| Compound | Space group | Theory | Result | lab value |
|---|---|---|---|---|
| alpha-cristobalite AlPO4 | - | PBEsol | average electronic part of the relative permittivity 2.206; directionally averaged long-wavelength refractive index 1.485 | AlPO4 (P3221): electronic permittivity 2.32 (in the basal plane, optical value quoted from Weber's handbook); AlPO4 (berlinite, P3121): refractive index 1.524 (mean of ordinary and extraordinary indices, wavelength not clearly stated) |
| trigonal In2Pd3Y | P-3m1 | r2SCAN | mean Bader charge on yttrium atoms 1.73 e; mean Bader charge on palladium atoms -0.85 e; mean Bader charge on indium atoms 0.40 e | - |
| tetragonal RhMnGeO6 | P42nm | HSE06 | computed band gap 1.46 eV | - |
| rhombohedral NbScC2 | R-3m | r2SCAN | rigidity modulus 175 GPa; elastic modulus (E) 421 GPa; Poisson's coefficient ν 0.20; calculated density 5.71 g/cm^3; bulk modulus B 234 GPa; universal elastic anisotropy index 0.03 | - |
| Lu6IrBr10 | P-1 | r²SCAN+rVV10 | magnetization M 0.06 μB per atom | - |
| rhombohedral InZn2PdSc4 | R-3m | r2SCAN | N_3d(EF) of Sc in states/(eV·Sc atom) 0.82; N_4d(EF) of Pd in states/(eV·Pd atom) 0.19; N_3d(EF) of Zn in states/(eV·Zn atom) 0.013; N_5s(EF) of In in states/(eV·In atom) 0.008; N_5p(EF) of In in states/(eV·In atom) 0.23 | - |
| monoclinic AuY2Ge | P21/m | r2SCAN | Y 4d orbital occupancy per atom 2.0; yttrium 4d band centre (filled states only, Fermi level at zero) -2.42 eV; Au 5d orbital occupancy per atom 9.5; gold 5d band centre (filled states only, Fermi level at zero) -5.32 eV; Ge 4s orbital occupancy per atom 1.4; germanium 4s band centre (filled states only, Fermi level at zero) -8.58 eV | - |
| tetragonal ZnCoSrP | P4/nmm | PBEsol+DMFT | largest paramagnetic-state d-shell local moment at long times 0.253 Bohr magnetons; largest instantaneous d-shell magnetic moment 1.411 Bohr magnetons; m*/m_band 1.312 | - |